First-principles data

When ScKO<sub>2</sub> (space group R-3m) is calculated with BLYP, the average volume per atom is 14 Å3/atom.

When PtGa (space group P213) is calculated with phonons alone in PBEsol, at 300 K, the electron mean free path λ (300 K) is 10.6 nm.

We ran DFT-r2SCAN on Pb<sub>2</sub>Hg<sub>2</sub>TmNa<sub>3</sub> (space group R-3m) and found that its ΔH<sub>f</sub> is -0.3 eV atom⁻¹.

When MgTl<sub>2</sub>Si<sub>3</sub>Se<sub>8</sub> (space group C2/c) is calculated with r²SCAN+rVV10, the density ρ is 5.01 g/cm^3, the signed distance to the hull of all other phases (positive above) is 21 meV per atom and the cohesive energy of the solid is 3.70 eV atom⁻¹.

When Cu<sub>6</sub>GdNaO<sub>8</sub> (space group Pm-3) is calculated with DFT-r2SCAN, the net magnetic moment μ is 0.0 μ_B/atom.

When CsAu (space group Pm-3m) (-2.4% biaxial strain in the (110) plane) is calculated with DFT-PBEsol, the bulk modulus is 18 GPa.

When wurtzite BP (space group P63mc) is calculated with CHGNet 0.3.0 (machine-learned potential), the average volume per atom is 12 Å3/atom. In the lab, BP (F-43m) shows a volume of 11.68 Å³/atom (diffraction).

When MnFeCo2 (space group P4/mmm) is calculated with DFT-r2SCAN, the density ρ is 8.27 g/cm^3, the cohesive energy of the solid is 4.54 eV atom⁻¹ and the density of states at the Fermi level is 0.32 per eV per atom.

When ordered In<sub>0.25</sub>Al<sub>0.75</sub>N (space group P3m1) is calculated with DFT-PBEsol, the frequency of the lowest Γ-point optical mode (negative values denote imaginary frequencies) is 93.96 cm⁻¹ and the orientationally averaged electronic relative permittivity ε<sub>r</sub>,∞ is 5.369.

We ran DFT-r2SCAN on breithauptite (nickel monoantimonide) (remark: doubtful) and found that its average Fermi velocity is 6.579 10⁵ m/s.

When zincblende gallium(III) antimonide (space group F-43m) (4 GPa) is calculated with MS2, the directionally averaged hole effective mass (harmonic mean) is 0.101 m0. As measured, GaSb (F-43m) at ambient pressure has a hole mass of 0.4 m_e (approximate).

We ran SevenNet-l3i5 (machine-learned potential) on WSiC<sub>2</sub> (space group P3m1) and found that its frequency of the lowest Γ-point optical mode (negative values denote imaginary frequencies) is 41.88 cm⁻¹.

We ran DFT-r2SCAN on Ba<sub>2</sub>K (space group P6<sub>3</sub>/mmc) and found that its site magnetic moment (max.) is 0.17 Bohr magnetons, its magnetic polarization J is 0.01 T, its absolute spin polarisation at the Fermi level is 22 % and its energy change from FM to the most stable non-FM ordering is 156.5 meV per magnetic atom.

When Ba2LuRuO6 (space group Fm-3m) is calculated with DFT-HSE06, the density ρ is 7.61 g/cm^3.

When a nanosheet of titanium(IV) telluride is calculated with HSEsol, the IP is 5.7 eV.

We ran GLLB-SC on cubic dirubidium selenide (biaxial ε<sub>∥</sub> = -1.2%, (001) plane) (remark: doubtful) and found that its directionally averaged hole effective mass (harmonic mean) is 3.108 m0.

We ran DFT (LDA) on Sn2OF2 (space group C2/m) (-2.25% uniaxial strain along [001], other dimensions held) (remark: doubtful: the k-points may have missed a band edge, or a crossing of bands) and found that its directionally averaged hole effective mass (harmonic mean) is 0.825 m0.

When the (001) surface of Ti5CuSb2 (space group I4/mcm) is calculated with DFT-r2SCAN, the specific surface energy is 1.6 J/m2.

When ordered Ga<sub>0.25</sub>Al<sub>0.75</sub>As (space group P-43m) is calculated with HSE06+D3(BJ), the theoretical minimum direct band gap is 2.099 eV. Experimentally, Ga0.25Al0.75As (alloy, F-43m) has a smallest direct gap of 2.42 eV (300 K, Schottky barrier photoresponse).

When IrLi<sub>2</sub>F (space group P6<sub>3</sub>/mmc) is calculated with DFT-r2SCAN, the width of the transparency window above the lowest plasmon is 0.00 eV, the hyperbolic bandwidth is 1.24 eV, the chroma C* is 9, the L* is 71, the redness (a*) is -6 and the CIELAB b* is -7.

When tungsten(IV) selenide (space group P-6m2) is calculated with r²SCAN+D4, the net magnetic moment μ is 0.0 μ_B/atom.

We ran DFT-HSE06 on trilithium bismuthide (space group R-3m) and found that its theoretical minimum direct band gap is 1.08 eV.

When NaNCO (space group R3m) (at 2.5 GPa) is calculated with DFT-PBEsol, the elastic tensor component C<sub>44</sub> is -8.60 GPa.

We ran DFT-r2SCAN on AuRuLaP<sub>2</sub> (space group P4/nmm) and found that its density ρ is 8.80 g/cm^3, its signed distance to the hull of all other phases (positive above) is 85 meV per atom, its cohesive energy of the solid is 5.02 eV atom⁻¹ and its density of states at the Fermi level is 0.28 per eV per atom.

When BePdSi (space group P-62m) is calculated with DFT-r2SCAN, the ΔH<sub>f</sub> is -0.1 eV atom⁻¹.

We ran DFT (LDA) on epsilon-hafnium(II) hydride and found that its ΔH<sub>f</sub> is -0.8 eV atom⁻¹. In the lab, HfH2 (I4/mmm) shows a formation enthalpy of -133 kJ/mol (298 K).

When AlBN<sub>2</sub> (space group R3m) (biaxial ε<sub>∥</sub> = -1.6%, (0001) plane) is calculated with optB88-vdW, the strain energy is 7.714 meV per atom and the average in-plane stress (tensile positive) is -9.573 GPa.

When AuCuK<sub>2</sub>I<sub>4</sub> (space group Fmm2) (compare: mixture) is calculated with PBEsol against the same mixture, the energy above the competing phase assemblage at the GGA-PBEsol level is 68 meV per atom.

We ran r²SCAN+U on Bi<sub>2</sub>CeO<sub>4</sub>S (space group P4/mmm) and found that its density ρ is 8.38 g/cm^3 and its signed distance to the hull of all other phases (positive above) is 22 meV per atom.

When a sheet of InI (space group Cmcm) (1 layer) is calculated with rev-vdW-DF2, the energy of cleavage is 0.3 J/m2.

We ran DFT-PBEsol on chalcopyrite-type NaPN<sub>2</sub> (biaxial ε<sub>∥</sub> = +4.5%, (001) plane) (remark: without LO-TO splitting) and found that its maximum zone-center phonon frequency (no LO-TO splitting) is 1042 cm⁻¹.

We ran DFT-r2SCAN on CuK<sub>3</sub>C<sub>4</sub> (space group P6<sub>3</sub>/mmc) and found that its density ρ is 1.99 g/cm^3, its signed distance to the hull of all other phases (positive above) is 238 meV per atom and its cohesive energy of the solid is 4.40 eV atom⁻¹.